Simulation summary

Crystal & Space group & Functional & Calculated band gap by HISS [eV] & Calculated excess of the least direct gap over the band gap by HISS [eV] & measured \\
\hline
tetragonal GaCd2CuSe4 & I-42m, no. 121 & HISS & 1.75 & 0.00 & - \\
ZnGaGeN3 & C2221 & HISS & 3.79 & 0.00 & ZnGaGeN3 (alloy, P63mc): band gap = 3.03 eV (diffuse reflectance) \\